## LiSr3As2H (Pnma)
r2SCAN results
compression modulus: 42 GPa

## t-lanthanum orthovanadate, under uniaxial strain of +3% in the [001] direction
HSE06+BSE results
remark: doubtful
EB of the lowest-lying direct exciton: 1.017 eV
energy of the first bright exciton: 3.917 eV
n at 589 nm including e–h interaction: 2.128

## SrMn2O6 (P-31m)
r²SCAN+U results
ρλ along the worst axis: 60.9 ×10⁻¹⁶ Ω m²
current spin polarization: 100 %

## WPt2 (Immm), (010) surface, 9.9 Å film
r2SCAN results
electronic DOS in a window of about ±0.2 eV centered on the Fermi energy: 0.754 states/eV per atom

## CaSc2MoO6 (P1)
r²SCAN+U results
me* at 21° from c: 2.9 m0
electron effective mass at 21° from the b axis: 5.6 m0

## potassium azidotetrazolate (P21/c)
r2SCAN results
electron effective mass along b: 2.9 m0
me* at 2° from c: 14 m0

## YTaRu2 (Fm-3m)
r2SCAN results
G: 77 GPa
elastic modulus (E): 203 GPa

## manganese fluorotitanate (Fm-3m), under uniaxial strain of -2% in the [111] direction
r2SCAN results
wavenumber of the lowest-lying optical phonon at the Brillouin zone centre (negative if imaginary): -45.01 cm^-1

## ScV2B6 (P63/mmc)
HSE06 results
remark: doubtful: it includes the strain energy of another functional's geometry
formation energy from the elements: -0.9 eV/atom

## arsenene on PtTe2
r²SCAN+rVV10 with HSE06 band edges results
conduction band discontinuity ΔEc (positive if higher in arsenene): 0.304 eV

## magnesium hafnate (Cmcm)
r2SCAN results
Vzz(Hf): 14.8 ×10²¹ V/m²
EFG asymmetry (Hf): 0.42
Hf quadrupolar coupling magnitude: 1209 MHz
highest zero-field quadrupole resonance frequency of the Hf nuclei: 254 MHz

## LiSrCuF6 (P312), under uniaxial strain of +0.75% in the [1-100] direction
HSE06 results
wavenumber of the lowest-lying optical phonon at the Brillouin zone centre (negative if imaginary): 94.62 cm^-1

## Ag2P2O7(110) slab (C2/m), 2 O termination above Ag
r2SCAN results
calculated electronic band gap of the surface: 0.32 eV

## BaGa(BO3)F2 (P63/m)
r2SCAN results
remark: without LO-TO splitting
highest-frequency Γ mode without LO–TO splitting: 1282 cm^-1

## Lu2Rh9B6 (P6/mmm)
r2SCAN results
average volume per atom: 13 A^3/atom

## trizirconium tetranitride (Pnma)
r2SCAN results
G: 97 GPa
elastic modulus (E): 250 GPa
lab value: Zr3N4 (Pnma): Young's modulus 171.5 GPa (film, mean of five paired hardness and modulus readings)

## Ca3Al2P4 (C2/c)
HSE06 + spin-orbit coupling results
thermopower of the undoped material at 900 K assuming DOS-proportional scattering: 676 uV/K

## C3H5N5O6 (P-1)
r²SCAN+rVV10 results
elastic modulus c44: 11.9 GPa
elastic modulus c55: 13.5 GPa
elastic modulus c66: 11.3 GPa
elastic modulus c14: 2.7 GPa
elastic modulus c15: -10.4 GPa
elastic modulus c16: -6.3 GPa

## BaAg2GeSe2S2 (C2)
HSE06 + spin-orbit coupling results
intrinsic conductivity per unit relaxation time (σ/τ) at T = 600 K: 1e-05 ×10¹⁸ per Ω m s
intrinsic conductivity per unit relaxation time (σ/τ) at T = 900 K: 0.0013 ×10¹⁸ per Ω m s

## monoclinic gallium sesquioxide, titanium dopant on a gallium site (TiGa), Wyckoff position 4i (0.34, 0, 0.19)
HSE06 results
remark: further charges may be stable
donor ionization energy (+/0): 0.75 eV

## half-Heusler TiRhSb(111) slab, Sb termination above Rh, from the bulk band edges
r2SCAN results
E_vac − E_VBM: 4.9 eV

## Na3Al(HPO4)(PO4)(OH) (C2/m)
r2SCAN results
static k value: 7

## Ga2AlIn2Sb5 (R3m)
r2SCAN results
crystal density: 5.301 g/cm3
average nearest-neighbor distance ⟨dNN⟩: 2.705 Å
lattice constant a: 4.460 Å
c lattice constant: 54.81 Å
avg. NN distance at the In site (4 neighbors): 2.792 Å

## Hf3FeAl12 (P4/mmm)
r2SCAN results
Vzz(Fe): 5.19 ×10²¹ V/m²
EFG asymmetry (Fe): 0.20